Simulation summary

* ordered Ga0.375Al0.625As (Cm, monoclinic), neutral As on the Ga site (As_Ga) (site 2 of 2), 64-atom cell, μ_i = μ_i(pure element): LDA (remark: doubtful: it includes the strain energy of another functional's geometry) ΔE_f 1.93 eV
* V6O5F19 (P1, triclinic): r2SCAN+U+rVV10 volumetric mass density 3.48 g cm⁻³
* CIPS (CuInP2S6) (Cc, monoclinic), (113) facet: r2SCAN (remark: perhaps lowered by a distortion) surface energy σ 0.29 J/m^2
* BiScNpO6 (P-31c, trigonal): r2SCAN shifted to the HSE06 gap photon energy hν at the 1 per micron onset of direct absorption 2.95 eV, calculated absorption edge offset above E_g 0.12 eV, photon energy hν at the 10 per micron onset of direct absorption 3.54 eV, linear absorption coefficient (direct transitions, 589 nm) 0.00 per μm, ideal solar cell efficiency η (thickness L = 0.5 μm, direct absorption) 4.9 %
* A-type La2O3, +2.4% isotropic strain within the (10-10) plane: PBEsol (remark: without LO-TO splitting) highest-frequency Γ mode without LO–TO splitting 434 cm⁻¹; vs experiment: unstrained La2O3 (P-3m1): highest zone-centre phonon = 408 cm⁻¹ (single crystal, Raman spectroscopy)
* ScNi2P2 (P4/nmm, tetragonal): r2SCAN interband imaginary permittivity ε″ at 3 eV 13, interband imaginary permittivity ε″ at 5 eV 7.3
* LaScCu10 (Pmmm, orthorhombic): r2SCAN electric field gradient V_zz at La 9.99 ×10²¹ V/m², EFG asymmetry parameter η at the La site 0.05, abs(C_Q) for La 49.8 MHz, highest zero-field quadrupole resonance frequency of the La nuclei 10.7 MHz, electric field gradient V_zz at Sc 3.52 ×10²¹ V/m², EFG asymmetry parameter η at the Sc site 0.22
* SrCr2F6 (C2/m, monoclinic): r2SCAN+U Cr–F nearest-neighbor distance 1.96 Å, Sr–F nearest-neighbor distance 2.42 Å
* P-3m1 Ta2C(01-11) on R-3m LaCuO2(01-12): r2SCAN+rVV10 d_min (film–substrate) 1.91 Å, interface dipole barrier 1.37 eV
* BaPt4As6 (C2/c): r2SCAN+SOC (remark: The undoped crystal's own electrons and holes change the coefficient by 10 μV/K or more up to 10¹⁸ per cm³ at 600 K and up to 10¹⁹ at 900 K, and the second set's often at heavier doping and lower temperature too. Those values, of which some even have their sign reversed, hang on the gap, and on giving electrons and holes the same relaxation time. r2SCAN usually makes a gap too narrow. HSE06 gives these bands a gap of 0.64 eV) largest principal value of the undoped σ/τ tensor at 300 K 0.00055 ×10¹⁸ per Ω m s, largest principal value of the undoped σ/τ tensor at 600 K 0.12 ×10¹⁸ per Ω m s, largest principal value of the undoped σ/τ tensor at 900 K 0.93 ×10¹⁸ per Ω m s, second-highest principal conductivity over scattering time at 300 K without doping 0.00040 ×10¹⁸ per Ω m s, second-highest principal conductivity over scattering time at 600 K without doping 0.087 ×10¹⁸ per Ω m s, second-highest principal conductivity over scattering time at 900 K without doping 0.69 ×10¹⁸ per Ω m s
* KLiInCl3 (P21/m): r2SCAN+rVV10 ΔE_hull 66 meV atom⁻¹, E_coh 3.28 eV/atom, volumetric mass density 2.61 g cm⁻³
* BaPd2Ga (Pmmn, orthorhombic): r2SCAN mean atomic volume 23.6 Å3/atom